Task: estimate the r²SCAN result for Rb3TlPu2O9 in #164.
Answer: volume per atom 17.2 Å3/atom

Task: estimate the r2SCAN+U+rVV10 result for RbMnVCl6 in C2.
Answer: volume per atom 28.3 Å3/atom

Q: What does r²SCAN give for La4SnBiON in Pmn21?
A: The volume per atom is 29.5 Å3/atom.

Task: estimate the GGA-PBEsol result for VGe2 in I4/mmm.
Answer: volume per atom 14.3 Å3/atom

Q: What does r2SCAN+SOC give for BaAu2GaGe in #119 ((110) in-plane biaxial strain of -2.25%)?
A: The volume per atom is 22.7 Å3/atom.

Q: What does r²SCAN give for CmIr2P2 in P4/nmm?
A: The volume per atom is 16.3 Å3/atom.

Q: What does r²SCAN give for Na2Mn2VSe4 in C2/m?
A: The volume per atom is 21.8 Å3/atom.

Q: What does GGA-PBEsol give for HfW2C3 in P-3m1?
A: The volume per atom is 10.8 Å3/atom.

Task: estimate the MACE-MPA-0 (machine-learned potential) result for RhNiCuAl3 in #99.
Answer: volume per atom 12.8 Å3/atom

Task: estimate the r²SCAN result for NaBeAs in P63/mmc.
Answer: volume per atom 18.7 Å3/atom
Experimentally, it has a volume of 18.85 Å³/atom (diffraction).

Q: What does r²SCAN give for BiTaO4 in I41/a?
A: The volume per atom is 13.4 Å3/atom.
In experiments on BiTaO4 (Pnna), the volume is 13.72 Å³/atom (diffraction).

Task: estimate the r²SCAN result for CsCl-type TiBe.
Answer: volume per atom 12.6 Å3/atom

Task: estimate the r²SCAN result for Cu2Au4O3 in #6.
Answer: volume per atom 13.4 Å3/atom

Q: What does HSE give for SrMgFe4O8 in #4?
A: The volume per atom is 14.5 Å3/atom.

Q: What does r²SCAN give for Sr2NbO4 in #139?
A: The volume per atom is 14.6 Å3/atom.

Task: estimate the r²SCAN result for CoNiGa3 in #10.
Answer: volume per atom 13.7 Å3/atom